Simulation summary

crystal & symmetry & system & expt. & method & remark & result \\
\hline
body-centered cubic Nb (110)/trigonal Te (10-10) & - & - & - & r²SCAN+rVV10 & - & d_min (film–substrate) 2.67 Å; interface dipole -0.0298 eV \\
Y2SiSe & I41/amd & (101) surface plane & - & r²SCAN+rVV10 & - & electron work function 3.46 eV \\
Ca7Sb3O2 & Cmmm & - & - & vdW-DF-cx & - & V/N 23.1 A^3/atom \\
SrO2 & I4/mmm & uniaxial [100] strain of -1% & unstrained SrO2 (I4/mmm): volume = 13.76 Å³/atom (diffraction) & hybrid DFT (HSE06) & - & V/N 13.9 A^3/atom \\
YCo3O6 & C2/m & at 300 K & - & r²SCAN+U & - & frequency ω at which the normalized cumulative κL of 100 nm grains reaches 50% 195 cm-1; frequency ω at which the normalized cumulative κL of 100 nm grains reaches 90% 353 cm-1 \\
WIn6O12 & R-3 & - & - & DFT (r2SCAN) & - & hole polaron coupling constant α 8.9; Fröhlich α for electrons 1.4 \\
CuZnGaSe3 & Cm & - & - & r²SCAN + spin-orbit coupling & The undoped crystal's own electrons and holes change the coefficient by 10 μV/K or more up to 10¹⁸ per cm³ at 600 K and up to 10¹⁹ at 900 K, and the second set's often at heavier doping and lower temperature too. Those values, of which some even have their sign reversed, hang on the gap, and on giving electrons and holes the same relaxation time. r2SCAN usually makes a gap too narrow. HSE06 gives these bands a gap of 1.17 eV & intrinsic thermopower at 300 K with a scattering rate proportional to the density of states -668 μV K⁻¹; intrinsic thermopower at 600 K with a scattering rate proportional to the density of states -317 μV K⁻¹; intrinsic thermopower at 900 K with a scattering rate proportional to the density of states -207 μV K⁻¹ \\
KTe3O6F & R-3 & (10-11) surface plane, terminated by O over Te2O2F, from the bulk band edges & - & hybrid DFT (HSE06) & - & surface ionization potential 7.63 eV \\
Zn4BeSeTe4 & Imm2 & +1.5% (100) biaxial strain & - & DFT-PBEsol & doubtful & static dielectric constant ε0 11.1 \\
Ag6PNbS8 & P-4m2 & - & - & DFT (r2SCAN) & - & electron effective mass m* 1.42 mₑ \\
WU2 & I4/mmm & - & - & MACE-MPA-0 (machine-learned potential) & - & V/N 19.4 A^3/atom \\
IrNaRb2Br6 & P-3m1 & (11-20) surface plane, thickness t = 11.0 Å & - & MS0 & doubtful: it includes the strain energy of another functional's geometry & E_surf 0.14 J/m2 \\
Sr2OsH6 & Fm-3m & (111) surface, ending in Sr over 3 H, from the bulk band edges & - & hybrid DFT (HSE06) & - & surface ionization potential 3.94 eV \\
AuSn & P21/m & (001) surface, ending in Au over Sn & - & DFT (r2SCAN) & - & out-of-plane displacement of outer gold atoms (positive away from the slab centre) -0.11 Å \\
Rb2NaZn2H5C4O14 & P21/c & - & - & r²SCAN+rVV10 & - & electron effective mass m* 0.67 mₑ \\
Cs6TaP4 & P63mc & - & - & r²SCAN+rVV10 & - & formation energy per atom -0.59 eV per atom \\